Simulation summary

r2SCAN+U run on tetragonal Ca3Mn2Si3O12(001) surface (I41/a), outermost layer a half-occupied layer of CaSi, subsurface O, from the bulk band edges finished: surface ionization potential (IP) = 6.0 eV
r2SCAN+U run on monoclinic Ca2BiNiO6 (P21/m) finished: product of resistivity and electron mean free path along the least favourable axis = 174 ×10⁻¹⁶ Ω m², spin polarization P of the electric current = 100 %
DFT-r2SCAN run on hexagonal FeWN2 (P63/mmc) finished: n(Fe 3d) per atom summed over filled states = 6.3, EF-referenced center of mass of the occupied Fe 3d partial DOS = -3.47 eV, n(W 5d) per atom summed over filled states = 4.0, EF-referenced center of mass of the occupied W 5d partial DOS = -4.64 eV, n(N 2p) per atom summed over filled states = 4.2, EF-referenced center of mass of the occupied N 2p partial DOS = -5.42 eV
DFT-r2SCAN run on Cs2Bi6O3S6Cl2 (C2/m) finished: formation energy from the elements = -1.0 eV per atom
r2SCAN + spin-orbit coupling run on LaAlO3 (I4/mcm), holes finished: Seebeck coefficient at 300 K and a carrier concentration of 1e+18 cm⁻³ = 703 μV K⁻¹, Seebeck coefficient at 300 K and a carrier concentration of 1e+19 cm⁻³ = 506 μV K⁻¹, Seebeck coefficient at 300 K and a carrier concentration of 1e+20 cm⁻³ = 322 μV K⁻¹, Seebeck coefficient at 300 K and a carrier concentration of 1e+21 cm⁻³ = 167 μV K⁻¹
r2SCAN+rVV10 run on monoclinic C4H4ILiO5 (P21/c) finished: mean atomic volume = 12 Å³ per atom [lab value: volume = 12.97 Å³/atom (295 K, diffraction)]
DFT-HSE06 run on ordered Hf0.5Zr0.5O2 (Pc), complex of a Mg substitutional on Hf and a W substitutional on Hf, ordered alloy (remark: the host may rearrange around Mg_Hf–W_Hf(+2); the host may rearrange around Mg_Hf(0)) finished: binding energy of the complex for (Mg_Hf-W_Hf)²⁺ formed from Mg_Hf⁰ + W_Hf²⁺ (energy released on pairing) = 0.37 eV
DFT-HSE06 run on orthorhombic Ag2BiO3 (Pnn2), Au substitutional on Ag (3-fold site), 1/8 substitution finished: theoretical E_gap (HOMO-LUMO) = 2.082 eV
DFT-r2SCAN run on monoclinic lanthanum indate (LaInO3) (P21/m) finished: average on-site force constant of La = 178 N/m, average on-site force constant of In = 292 N/m, average on-site force constant of O = 154 N/m
r2SCAN+U+rVV10 run on monoclinic Mo2O2BrCl5 (P21) finished: formation energy from the elements = -1.2 eV per atom
DFT-r2SCAN run on double perovskite Sr2YbRuO6 finished: principal EFG component Vzz at the Sr site = -4.09 ×10²¹ V/m², η of the EFG at Sr = 0.58, size of the Sr NMR quadrupolar coupling CQ = 30.2 MHz, highest zero-field quadrupole resonance frequency of the Sr nuclei = 4.89 MHz, principal EFG component Vzz at the Ru site = 0.65 ×10²¹ V/m², η of the EFG at Ru = 0.29
DFT-HSE06 run on orthorhombic ZnGe2(NH3)2(CH3)2S4 (I212121) finished: theoretical electronic band gap = 4.1 eV
DFT-HSE06 run on hexagonal molybdenum sulfide selenide (MoSeS) (P-6m2), (0001) surface plane, outermost layer S, subsurface Mo, from the bulk band edges finished: surface electron affinity χ = 4.6 eV
r2SCAN+rVV10 run on orthorhombic Sr2CaTe3 (Immm) finished: mean atomic volume = 35 Å³ per atom
DFT-HSE06 run on tetragonal KEu4F10 (I4/m) finished: theoretical spin-resolved band gap (one channel) = 9.09 eV
a dielectric-dependent hybrid + spin-orbit coupling run on β-Al0.25In0.25Ga1.5O3/β-AlIn0.25Ga0.75O3 on β-Ga2O3(001) finished: conduction band step from β-Al0.25In0.25Ga1.5O3 to β-AlIn0.25Ga0.75O3 = 0.536 eV, theoretical bandgap of β-Al0.25In0.25Ga1.5O3 = 5.036 eV, theoretical bandgap of β-AlIn0.25Ga0.75O3 = 5.706 eV